DFT results

With HSE06, we obtain for CsCuZrTe3 (P2_1/m) a computed Eg^dir of 0.58 eV. Calculations on MnP2O7 (P6_3/m) with r²SCAN+U yield a computed Eg^dir of 2.51 eV. Calculations on NaSnP (P6_3mc) with HSE06 yield a computed Eg^dir of 1.79 eV and a ρ of 3.74 g/cm3. With r2SCAN, we obtain for BaCu2O4 (Cmmm) a computed Eg^dir of 1.47 eV. Calculations on ScGe2Cl6F (P-6m2) with r²SCAN+rVV10 yield a computed Eg^dir of 0.79 eV. Calculations on CsMnFeF6 (Imma) with r²SCAN+U yield a computed Eg^dir of 0.88 eV. Calculations on Rb2CoO3 (Cmcm) with r²SCAN+rVV10 yield a computed Eg^dir of 1.30 eV. Calculations on BN (P-6m2) with HSE06 yield a computed Eg^dir of 5.82 eV. In the lab, BN (hexagonal (layered), P63/mmc) shows a smallest direct gap of 6.42 eV (film, 300 K, photocurrent excitation spectroscopy). With r²SCAN+rVV10, we obtain for SrCd2As2 (P-3m1) a computed Eg^dir of 0.69 eV. With r²SCAN+U, we obtain for Bi2NiMnO6 (C2/c) a computed Eg^dir of 1.40 eV. With HSE06, we obtain for TlBaScBr6 (P321) a computed Eg^dir of 4.13 eV. Calculations on LiCdSb (F-43m) with HSE06 yield a computed Eg^dir of 0.61 eV. Calculations on Ta2O5 (Cmmm) with HSE06 yield a computed Eg^dir of 4.27 eV. When Ta2O5 (Amm2) is measured, the band gap is 4.0 eV (powder, diffuse reflectance). Calculations on Cs3BO3 (P63/m) with PBE yield a computed Eg^dir of 1.42 eV. With PBE, we obtain for Rb2AuSn (I-42m) a computed Eg^dir of 0.64 eV. With HSE06, we obtain for Be10P2Se7 (P3m1) a computed Eg^dir of 3.08 eV.